When negative charge carriers (e⁻) in ZrGeTe (P4/nmm) is calculated with HSE06+SOC, the Seebeck coefficient at 900 K (doping 1e+21 per cm³) is 3 μV/K. We ran DFT-r2SCAN on Ti6PtSe2 (P-62m) and found that its colour CIELAB (L*) is 81, its colour CIELAB (a*) is 2, its colour CIELAB (b*) is 6 and its colour CIELAB (C*) is 6. We ran DFT-r2SCAN on Ca2Ni3Al9 (Cmcm) and found that its field gradient Vzz (Ca) is 0.19 ×10²¹ V/m², its field gradient's asymmetry (Ca) is 0.61, its quadrupole coupling size (Ca) is 0.186 MHz and its highest NQR line (Ca) is 0.038 MHz. We ran DFT-r2SCAN on HfPtGa5 (P4/mmm) and found that its mean Bader charge (Hf) is 1.40 e, its mean Bader charge (Pt) is -1.38 e and its mean Bader charge (Ga) is 0.00 e. Experimentally, Bi2Ga4O9 (Pbam) has a band gap of 2.75 eV (powder). When Bi2Ga4O9 (Pbam) is calculated with DFT-HSE06, the calculated least direct gap is 4.28 eV. When the Si(110)/FeB4 interface is calculated with DFT-r2SCAN, the interface energy is 1.25 J/m². When BaUBr6 (Cc) is calculated with r2SCAN+rVV10 shifted to the HSE06 gap, the refractive index at long wavelengths is 1.79, the electronic permittivity is 3.20, the refractive index at 589 nm is 1.82, the birefringence at long wavelengths is 0.039, the birefringence at 589 nm is 0.045 and the Abbe number is 31. We ran DFT-r2SCAN on BaRh6B4 (P6/mmm) and found that its unscreened plasma energy of free electrons is 4.37 eV, its least unscreened plasma energy over polarisations is 3.49 eV, its lowest plasmon is 15.03 eV, its plasmonic quality −ε1/ε2 at 633 nm is 0.11, its sunlight absorbed by an opaque piece is 47 % and its daylight through a 10 nm film is 32 %. We ran DFT-r2SCAN on Ag5Au4Sb (P-1) and found that its shear modulus is 21.9 GPa, its Young's modulus is 61.7 GPa, its Poisson ratio is 0.41, its density is 13.3 g/cm³, its hydrostatic bulk modulus is 112 GPa and its universal anisotropy index is 1.3. When Al_Ga-Li_Zn in IGZO (InGaZnO4) (P2/m) (ordered alloy phase) is calculated with DFT-HSE06, the net spin moment (charge +1) is 2 μB, the net spin moment (charge 0) is 1 μB and the net spin moment (charge -1) is 0 μB. We ran r2SCAN+rVV10 on CrAsSe3 (Pnma) and found that its formation energy is -0.49 eV/atom. When the (10-11) surface of Mg3Ir (P63cm) (ending in MgIr over 2 Mg and, on the other side, ending in Ir over 2 Mg) is calculated with DFT-r2SCAN, the mean surface energy is 1.26 J/m² and the mean tensile surface stress averaged over directions is 0.7 N/m. When Ba2YMoO6 (P21/c) is calculated with r2SCAN+U, the mean Bader charge (Ba) is 1.58 e, the mean Bader charge (Y) is 2.19 e, the mean Bader charge (Mo) is 2.67 e and the mean Bader charge (O) is -1.34 e. We ran DFT-r2SCAN on ScNbCo2 (P4/mmm) and found that its states at the Fermi level per eV per atom of its element (Sc 3d) is 0.37, its states at the Fermi level per eV per atom of its element (Nb 4d) is 0.92 and its states at the Fermi level per eV per atom of its element (Co 3d) is 0.22. When Ta2WCo (Fm-3m) (on the lattice of Ta2WRu) is calculated with DFT-HSE06, the magnetic moment is 0.29 μB/atom. In the lab, Pt (Fm-3m) shows a volume of 15.08 Å³/atom (diffraction). When Pt (Fm-3m) is calculated with PET-OMAD-S (machine-learned potential), the volume is 15.0 Å³/atom. We ran DFT-r2SCAN on a (010)-oriented surface of SrSn4 (Cmcm) (terminated by half a layer of Sn, with Sn beneath) and found that its surface energy is 0.45 J/m2. When interstitial Li in LiCa7Ge3H3 (Pnma) (in the growth that favours it most) is calculated with r2SCAN with HSE06 band edges, the formation energy with Fermi level in mid gap is 0.87 eV. We ran DFT-r2SCAN on Sc3Pd2Au3 (P-62m) and found that its quadrupole coupling size (Pd) is 214 MHz and its highest NQR line (Pd) is 64.2 MHz. When CdZn4Se4Te (R3m) is calculated with DFT-r2SCAN, the lowest optical phonon at the zone centre (negative if imaginary) is 25.63 cm⁻¹. When arsenopyrite-type iridium pernitride (uniaxial [010] strain of +1.2%) is calculated with DFT-PBEsol, the lowest optical phonon at the zone centre (negative if imaginary) is 174.9 cm⁻¹. When Ta3Si2 (P4/mbm) is calculated with DFT-r2SCAN, the elastic constant (C11) is 401 GPa, the elastic constant (C12) is 143 GPa, the elastic constant (C13) is 152 GPa, the elastic constant (C33) is 331 GPa, the elastic constant (C44) is 149 GPa and the elastic constant (C66) is 132 GPa. When La4Ag3O4S4 (I-42m) is calculated with DFT-r2SCAN, the mean Bader basin volume (Ag) is 19.2 Å³, the mean Bader basin volume (La) is 19.5 Å³, the mean Bader basin volume (O) is 12.9 Å³ and the mean Bader basin volume (S) is 26.4 Å³. When Pb2BiAuTe2S3 (Pmmn) is calculated with r2SCAN+rVV10, the interband ε2 (3 eV) is 27 and the interband ε2 (5 eV) is 8.3.